At the GGA-PBEsol level, c-boron nitride (under an applied pressure of 8 GPa) shows a calculated energy band gap of 4.37 eV. Experiment gives BN (cubic, F-43m) at ambient pressure a band gap of 6.4 eV. At the HSE level, Ba2HfPoO6 [R-3] shows a total magnetic moment per atom of 0.00 μB per atom. At the GGA-PBE level, Ce2ScCo6 [P-3m1] shows a heat of formation of -0.26 eV atom⁻¹. According to GGA-PBE, LaYO3 [P3m1] has a V/N of 15.3 Å³ per atom. According to GGA-PBEsol, B1 magnesia (+0.8% strain applied along the [001] axis) has a lowest q = 0 optical phonon frequency ν_opt (minus sign if imaginary) of 366.7 cm-1. According to LAK, rock-salt strontium sulphide (-1% strain applied along the [001] axis) has a V/N of 27.8 Å³ per atom. Experiment gives unstrained SrS (Fm-3m) a volume of 27.27 Å³/atom (diffraction). At the r²SCAN, of the electrons alone, at long wavelengths level, double perovskite K2LiScF6 shows a refractive index of 1.465 and an optical anisotropy Δn of 0.000. At the r²SCAN, of the electrons alone, at long wavelengths level, Zn2GeSiSb4 [I-4] shows an optical anisotropy Δn of 0.061 and a refractive index of 4.000. According to PBEsol+DMFT at 600 K, Ag2ScCrO4 [R-3m] (double counting: following, kelvin: 600) has a magnetic-ion share of the DMFT DOS at the gap edge where that share is smaller (0 if gapless or if a wide band sets the gap) of 29 %. At the HSE level, 4H-lead diiodide shows a calculated Eg (direct) of 2.92 eV. Measurements on PbI2 (P63mc) find a band gap of 2.46 eV (nanostructure, 6 nm, band-edge photoluminescence peak wavelength). According to DFT-LDA, hexagonal sodium antimonide [P6_3/mmc] has a V/N of 27.3 Å³ per atom. Measurements on it find a volume of 29.48 Å³/atom (diffraction). According to HSE, Tb5O4I3Cl4 [R-3] (remark: 4f levels left out) has a calculated energy band gap of 3.98 eV. At the r²SCAN level, Os2BeSi2 [I4/mmm] shows a mass density of 12.18 g/cm³, a cohesive energy Ec of 6.26 eV atom⁻¹ and a Fermi-level density of states of 0.10 per eV per atom. According to HSE06@PBE, AlBNP [P3m1] (biaxially strained by +1.6% in the (0001) plane) has a calculated Eg (direct) of 2.090 eV. According to r²SCAN+rVV10, Na2HfO3 (sodium hafnate) [C2/m] has a heat of formation of -2.89 eV atom⁻¹. According to GGA-PBE, Ca2HfGeO6 [P21/c] has a total magnetic moment per atom of 0.00 μB per atom. According to PBE+D3, antifluorite potassium telluride (biaxially strained by -1% in the (001) plane) (remark: doubtful) has a mh* (harmonic average over directions) of 2.449 mₑ. At the GGA-PBEsol level, VNbCN [P3m1] shows a lowest q = 0 optical phonon frequency ν_opt (minus sign if imaginary) of 200.6 cm-1, a phonon contribution to the basal-plane electrical resistivity at 300 K of 21.83 μΩ·cm, a ρph(300 K) along c of 24.20 μΩ·cm, an electron-phonon coupling strength λ of 0.497 and a 300 K electron mean free path of 4.895 nm. According to r²SCAN, for the best-conducting or the mean polarisation, Ba3Bi4I2 [I4/mmm] (remark: above a zero of ε1 at 3.01 eV that is too damped to count) has a lowest plasmon excitation energy (polarization-averaged or polarized along the best-conducting direction) of 11.47 eV. At the r²SCAN level, Ca13Mg8Te7O42 [R3] shows a V/N of 11.7 Å³ per atom. At the r²SCAN level, PdMoO4 [C2/c] shows a V/N of 13.3 Å³ per atom. According to GGA-PBEsol, ZnHgSTe [P3m1] (remark: doubtful: the cell and its end members may not have kept one structure) has a mixing energy relative to Zn2STe and Hg2STe in the P3m1 structure of -6.336 meV/atom. At the r²SCAN level, Bi2Th3O6Se3 [P-3m1] shows a mass density of 8.50 g/cm³ and a cohesive energy Ec of 6.07 eV atom⁻¹. At the r²SCAN level, TaWCo6 [P-6m2] shows an electronic DOS in a window of about ±0.2 eV centered on the Fermi energy of 0.879 states/eV per atom, a Hill shear modulus of 148.8 GPa, a Hill Young's modulus EH of 381.6 GPa, an elastic modulus C11 of 501.1 GPa, an elastic modulus C12 of 200.1 GPa and an elastic modulus C13 of 168.4 GPa. At the GGA-PBEsol level, SnSiO4 [Cmmm] (biaxially strained by -0.75% in the (010) plane) shows a total (electronic + ionic) dielectric constant of 12.7. At the AM05+SOC level, ThCr2Si2-type BaRh2As2 [I4/mmm] shows an electronic DOS in a window of about ±0.2 eV centered on the Fermi energy of 0.702 states/eV per atom. At the HSE06+D3 level, CsAgSe [P4/nmm] shows a V/N of 28.2 Å³ per atom. At the r²SCAN level, ZrNiGa [P-62m] shows a total magnetic moment per atom of 0.00 μB per atom. At the r²SCAN level, Ca2Rh3O8 [R-3m] (remark: the magnetic order is undecided) shows a total magnetic moment per atom of 0.08 μB per atom. According to GGA-PBEsol, Ta2NbC3 [I4/mmm] has an electrical resistivity at 300 K of 17.1 μΩ·cm. According to r²SCAN, GdPt5 [F-43m] has a mass density of 17.90 g/cm³, a decomposition energy (negative if stable) of 90 meV/atom, a cohesive energy Ec of 6.05 eV atom⁻¹ and a Fermi-level density of states of 0.87 per eV per atom. According to r²SCAN, Cu3Mg2O6 [C2/m] has a heat of formation of -1.47 eV atom⁻¹.